According to hybrid DFT (HSE06), Pt2CoFe [#123] has a calculated band gap of 0.00 eV. At the DFT (r2SCAN) level, BiMg2O2(AsO4) [Pnma] shows a calculated band gap of 4.03 eV. According to hybrid DFT (HSE06), CrMg3O6 [#146] has a calculated band gap of 2.03 eV. According to hybrid DFT (HSE06), CsLuAgSe3 [Cmcm] has a calculated band gap of 0.00 eV. According to r2SCAN+rVV10, Pb6SeSTe4 [#12] has a calculated band gap of 0.88 eV. At the hybrid DFT (HSE06) level, Cu2Pd2Fe [#12] shows a calculated band gap of 0.00 eV. According to hybrid DFT (HSE06), MgSrO2 [#63] has a calculated band gap of 5.19 eV. At the hybrid DFT (HSE06) level, CrMn2Tl3Te6 [#12] shows a calculated band gap of 0.00 eV. At the hybrid DFT (HSE06) level, KAs2Se4 [#2] shows a calculated band gap of 1.78 eV. According to hybrid DFT (HSE06), UEu3O7 [#2] has a calculated band gap of 0.09 eV. According to hybrid DFT (HSE06), samarium iron garnet (Fe5Sm3O12) (remark: 4f levels left out) has a calculated band gap of 3.16 eV. According to HSE06+D3, Bi3SbSeTe5 [R3m] (at 1 GPa) has a calculated band gap of 0.64 eV. At the DFT (r2SCAN) level, Fe2BaAsN2 [#11] shows a calculated band gap of 0.00 eV. At the hybrid DFT (HSE06) level, GaSi2As [#122] shows a calculated band gap of 1.04 eV. At the hybrid DFT (HSE06) level, PtCuSr2O6 [#14] shows a calculated band gap of 0.34 eV. At the HSEsol level, CdAg2GeS3Se [#8] shows a calculated band gap of 1.36 eV. At the DFT (r2SCAN) level, CaSO4 [#141] shows a calculated band gap of 6.79 eV. According to WC, PtIrGe [#216] has a calculated band gap of 0.00 eV. At the TASK level, w-BN ((11-20)-plane biaxial strain: -1%) shows a calculated band gap of 6.21 eV. In experiments on unstrained BN (phase not stated), the band gap is 6.4 eV (300 K, indirect). At the HSE06+D3 level, C6H8I4Hg2N2 [P-1] shows a calculated band gap of 3.48 eV. According to hybrid DFT (HSE06), AgGaCl5 [C2/c] has a calculated band gap of 1.50 eV. According to HSE06+D3, BiSI [P3m1] has a calculated band gap of 2.54 eV. As measured, BiSI (Pnma) has a band gap of 1.59 eV. According to DFT (r2SCAN), MoNbVP3 [#146] ((0001)-plane biaxial strain: -0.8%) has a calculated band gap of 0.00 eV. At the hybrid DFT (HSE06) level, CsRb2Mo3F12 [R-3m] shows a calculated band gap of 3.64 eV. At the r2SCAN+rVV10 level, K4Ac3NpS8 [R-3m] shows a calculated band gap of 1.29 eV. According to DFT (r2SCAN), AuAgSe4 [#13] has a calculated band gap of 0.20 eV. According to hybrid DFT (HSE06), the (11-20) face of GaZr2N [#160] (4.8-Å-thick slab) has a calculated band gap of 0.00 eV. According to hybrid DFT (HSE06), K4CrPu3S8 [R-3m] has a calculated band gap of 1.45 eV. According to GW (G0W0@r2SCAN), Be4TeSe3 [#31] (start: r²SCAN) has a calculated band gap of 4.38 eV. At the r2SCAN+U level, Magnéli phase Ti6O11 shows a calculated band gap of 0.63 eV. At the DD-r2SCANH with spin-orbit coupling level, CaTaO2N [Pmc21] (on the r2SCAN structure) shows a calculated band gap of 3.00 eV. In experiments on CaTaO2N (perovskite, Pnma), the optical gap is 2.4 eV (powder, 298 K, diffuse reflectance onset). According to PBEsol+D3, GaBP2 [#115] (-1.6% [100] uniaxial strain) (remark: doubtful: the gap is so narrow that the bands may be crossed or inverted) has a calculated band gap of 0.12 eV.